r²SCAN predicts that α-VAgO3 in C2/c, no. 15 has a band gap pressure coefficient of -40.1 meV/GPa, a theoretical hydrostatic deformation potential of the gap (dE_g/dlnV) of 1.43 eV, a theoretical derivative of the smallest direct gap with respect to ln V of 2.34 eV and an incompressibility K of 35.7 GPa.
r²SCAN gives MgSeF6 in P21/c a band gap pressure coefficient of 53.1 meV/GPa, a theoretical hydrostatic deformation potential of the gap (dE_g/dlnV) of -1.35 eV, a theoretical derivative of the smallest direct gap with respect to ln V of -0.89 eV and an incompressibility K of 25.5 GPa.
r²SCAN gives monoclinic MoEuO4F in P2_1/c, no. 14 a band gap pressure coefficient of 17.3 meV/GPa, a theoretical hydrostatic deformation potential of the gap (dE_g/dlnV) of -1.37 eV, a theoretical derivative of the smallest direct gap with respect to ln V of -1.37 eV, a relative change in magnetic moment per unit volumetric strain, (dM/M)/(dV/V) of 0.08 and an incompressibility K of 79.1 GPa.
r²SCAN+U predicts that tetragonal CoLi6O4 in P4_2/nmc, no. 137 has a band gap pressure coefficient of -7.0 meV/GPa, a theoretical hydrostatic deformation potential of the gap (dE_g/dlnV) of 0.66 eV, a theoretical derivative of the smallest direct gap with respect to ln V of 0.66 eV, a relative change in magnetic moment per unit volumetric strain, (dM/M)/(dV/V) of 0.03 and an incompressibility K of 94.4 GPa.
r²SCAN+rVV10 predicts that SO2 in Aea2 has a band gap pressure coefficient of -224 meV/GPa, a theoretical hydrostatic deformation potential of the gap (dE_g/dlnV) of 2.62 eV, a theoretical derivative of the smallest direct gap with respect to ln V of 1.07 eV and an incompressibility K of 11.7 GPa.
r²SCAN+rVV10 predicts that ReO2F3 in P21/c has a band gap pressure coefficient of -34.6 meV/GPa, a theoretical hydrostatic deformation potential of the gap (dE_g/dlnV) of 0.69 eV, a theoretical derivative of the smallest direct gap with respect to ln V of 0.68 eV and an incompressibility K of 19.9 GPa.
r²SCAN+U gives monoclinic Nb3MnO6 in C2/m, no. 12 a band gap pressure coefficient of -4.6 meV/GPa, a theoretical hydrostatic deformation potential of the gap (dE_g/dlnV) of 0.89 eV, a theoretical derivative of the smallest direct gap with respect to ln V of 3.02 eV, a relative change in magnetic moment per unit volumetric strain, (dM/M)/(dV/V) of 0.31 and an incompressibility K of 193 GPa.
r²SCAN predicts that trigonal La2CF2 in P-3m1, no. 164 has a band gap pressure coefficient of -15.9 meV/GPa, a theoretical hydrostatic deformation potential of the gap (dE_g/dlnV) of 1.60 eV, a theoretical derivative of the smallest direct gap with respect to ln V of 1.60 eV and an incompressibility K of 101 GPa.
r²SCAN predicts that monoclinic Cu4Dy4K2S9 in C2/m, no. 12 (remark: 4f levels left out) has a band gap pressure coefficient of -39.3 meV/GPa, a theoretical hydrostatic deformation potential of the gap (dE_g/dlnV) of 2.40 eV, a theoretical derivative of the smallest direct gap with respect to ln V of 2.05 eV and an incompressibility K of 61.0 GPa.
r²SCAN gives monoclinic AuAgBaF6 in C2, no. 5 a band gap pressure coefficient of -65.3 meV/GPa, a theoretical hydrostatic deformation potential of the gap (dE_g/dlnV) of 2.27 eV, a theoretical derivative of the smallest direct gap with respect to ln V of 1.87 eV and an incompressibility K of 34.8 GPa.
r²SCAN+rVV10 gives alpha-HfNBr a band gap pressure coefficient of -1.6 meV/GPa, a theoretical hydrostatic deformation potential of the gap (dE_g/dlnV) of 0.05 eV, a theoretical derivative of the smallest direct gap with respect to ln V of 0.05 eV and an incompressibility K of 29.5 GPa.
r²SCAN+rVV10 gives triclinic C26H30Co2N16O6 in P-1, no. 2 a band gap pressure coefficient of 7.5 meV/GPa, a theoretical hydrostatic deformation potential of the gap (dE_g/dlnV) of -0.12 eV, a theoretical derivative of the smallest direct gap with respect to ln V of -0.29 eV, a relative change in magnetic moment per unit volumetric strain, (dM/M)/(dV/V) of -0.02 and an incompressibility K of 16.1 GPa.
r²SCAN+rVV10 gives RbCu2TaTe4 in Ama2 a band gap pressure coefficient of -78.5 meV/GPa, a theoretical hydrostatic deformation potential of the gap (dE_g/dlnV) of 1.79 eV, a theoretical derivative of the smallest direct gap with respect to ln V of 1.74 eV and an incompressibility K of 22.8 GPa.
r²SCAN gives rhombohedral ordered ZnTe0.2Se0.8 in R3m, no. 160 a band gap pressure coefficient of 46.4 meV/GPa, a theoretical hydrostatic deformation potential of the gap (dE_g/dlnV) of -2.84 eV, a theoretical derivative of the smallest direct gap with respect to ln V of -2.84 eV and an incompressibility K of 61.2 GPa.
r²SCAN+U predicts that monoclinic NiZnP4O12 in C2/c, no. 15 has a band gap pressure coefficient of 18.3 meV/GPa, a theoretical hydrostatic deformation potential of the gap (dE_g/dlnV) of -1.28 eV, a theoretical derivative of the smallest direct gap with respect to ln V of -1.35 eV, a relative change in magnetic moment per unit volumetric strain, (dM/M)/(dV/V) of -0.02 and an incompressibility K of 69.7 GPa.
r²SCAN+rVV10 predicts that triclinic TiF4 in P-1, no. 2 has a band gap pressure coefficient of -23.9 meV/GPa, a theoretical hydrostatic deformation potential of the gap (dE_g/dlnV) of 0.43 eV, a theoretical derivative of the smallest direct gap with respect to ln V of 0.56 eV and an incompressibility K of 17.9 GPa.
r²SCAN predicts that orthorhombic BaGeO3 in P2_12_12_1, no. 19 has a band gap pressure coefficient of 54.0 meV/GPa, a theoretical hydrostatic deformation potential of the gap (dE_g/dlnV) of -2.98 eV, a theoretical derivative of the smallest direct gap with respect to ln V of -1.65 eV and an incompressibility K of 55.1 GPa.
r²SCAN+rVV10 predicts that Mn2PS6 in P-31m has a band gap pressure coefficient of 11.0 meV/GPa, a theoretical hydrostatic deformation potential of the gap (dE_g/dlnV) of -0.32 eV, a theoretical derivative of the smallest direct gap with respect to ln V of -0.36 eV, a relative change in magnetic moment per unit volumetric strain, (dM/M)/(dV/V) of 0.28 and an incompressibility K of 29.2 GPa.
r²SCAN predicts that monoclinic Ga3Ba3N5 in C2/c, no. 15 has a band gap pressure coefficient of 42.2 meV/GPa, a theoretical hydrostatic deformation potential of the gap (dE_g/dlnV) of -3.56 eV, a theoretical derivative of the smallest direct gap with respect to ln V of -4.06 eV and an incompressibility K of 84.3 GPa.
r²SCAN+rVV10 predicts that monoclinic ordered Hg0.5Cd0.5Te in Cm, no. 8 has a band gap pressure coefficient of 64.8 meV/GPa, a theoretical hydrostatic deformation potential of the gap (dE_g/dlnV) of -2.78 eV, a theoretical derivative of the smallest direct gap with respect to ln V of -2.78 eV and an incompressibility K of 43.0 GPa.
r²SCAN predicts that triclinic Na2PdSe2O8 in P-1, no. 2 has a band gap pressure coefficient of -6.5 meV/GPa, a theoretical hydrostatic deformation potential of the gap (dE_g/dlnV) of 0.19 eV, a theoretical derivative of the smallest direct gap with respect to ln V of 0.19 eV and an incompressibility K of 29.3 GPa.
r²SCAN+rVV10 predicts that Pd2Se3 in Cmcm has a band gap pressure coefficient of -26.3 meV/GPa, a theoretical hydrostatic deformation potential of the gap (dE_g/dlnV) of 0.75 eV, a theoretical derivative of the smallest direct gap with respect to ln V of 2.60 eV and an incompressibility K of 28.6 GPa.
r²SCAN predicts that BaCa(CO3)2 in P21/m has a band gap pressure coefficient of -4.2 meV/GPa, a theoretical hydrostatic deformation potential of the gap (dE_g/dlnV) of 0.26 eV, a theoretical derivative of the smallest direct gap with respect to ln V of 0.43 eV and an incompressibility K of 60.5 GPa. In the lab, it shows a bulk modulus of 57 GPa (barytocalcite, monoclinic, single crystal, 300 K, high-pressure single-crystal and powder XRD).
r²SCAN+rVV10 gives monoclinic GeSi2As3 in C2/m, no. 12 a band gap pressure coefficient of -183 meV/GPa, a theoretical hydrostatic deformation potential of the gap (dE_g/dlnV) of 4.13 eV, a theoretical derivative of the smallest direct gap with respect to ln V of 4.44 eV and an incompressibility K of 22.6 GPa.
r²SCAN predicts that LaSb3O9 in Cmcm has a band gap pressure coefficient of 59.9 meV/GPa, a theoretical hydrostatic deformation potential of the gap (dE_g/dlnV) of -8.99 eV, a theoretical derivative of the smallest direct gap with respect to ln V of -8.99 eV and an incompressibility K of 150 GPa.
r²SCAN+U gives Li2MnO2 in P-3m1 a band gap pressure coefficient of 34.6 meV/GPa, a theoretical hydrostatic deformation potential of the gap (dE_g/dlnV) of -3.99 eV, a theoretical derivative of the smallest direct gap with respect to ln V of -3.80 eV, a relative change in magnetic moment per unit volumetric strain, (dM/M)/(dV/V) of 0.07 and an incompressibility K of 115 GPa.
r²SCAN+rVV10 gives zinc-blende AlSb a band gap pressure coefficient of -23.4 meV/GPa, a theoretical hydrostatic deformation potential of the gap (dE_g/dlnV) of 1.34 eV, a theoretical derivative of the smallest direct gap with respect to ln V of -8.47 eV and an incompressibility K of 57.3 GPa. Experimentally, it has a pressure slope of the gap of -16 meV/GPa ((100) minimum) and a bulk modulus of 59.4 GPa (300 K).
r²SCAN gives monoclinic Sc2BaF8 in C2/m, no. 12 a band gap pressure coefficient of 27.2 meV/GPa, a theoretical hydrostatic deformation potential of the gap (dE_g/dlnV) of -2.93 eV, a theoretical derivative of the smallest direct gap with respect to ln V of -2.93 eV and an incompressibility K of 108 GPa.
r²SCAN gives Ag2HgGeS4 in I-42m a band gap pressure coefficient of 32.7 meV/GPa, a theoretical hydrostatic deformation potential of the gap (dE_g/dlnV) of -1.99 eV, a theoretical derivative of the smallest direct gap with respect to ln V of -1.99 eV and an incompressibility K of 60.9 GPa.
r²SCAN+rVV10 gives trigonal W2HfO8 in P-3m1, no. 164 a band gap pressure coefficient of -22.2 meV/GPa, a theoretical hydrostatic deformation potential of the gap (dE_g/dlnV) of 0.17 eV, a theoretical derivative of the smallest direct gap with respect to ln V of -0.20 eV and an incompressibility K of 7.8 GPa. Measurements on W2HfO8 (α, P213) find a bulk modulus of 69 GPa (298 K).
r²SCAN+U predicts that monoclinic Cr4Cu2CaBa4F28 in C2, no. 5 has a band gap pressure coefficient of 1.2 meV/GPa, a theoretical hydrostatic deformation potential of the gap (dE_g/dlnV) of -0.06 eV, a theoretical derivative of the smallest direct gap with respect to ln V of -0.20 eV, a relative change in magnetic moment per unit volumetric strain, (dM/M)/(dV/V) of -0.29 and an incompressibility K of 48.7 GPa.
r²SCAN predicts that hexagonal Ba4Sb2O9 in P6_3/m, no. 176 has a band gap pressure coefficient of 76.0 meV/GPa, a theoretical hydrostatic deformation potential of the gap (dE_g/dlnV) of -6.01 eV, a theoretical derivative of the smallest direct gap with respect to ln V of -5.91 eV and an incompressibility K of 79.1 GPa.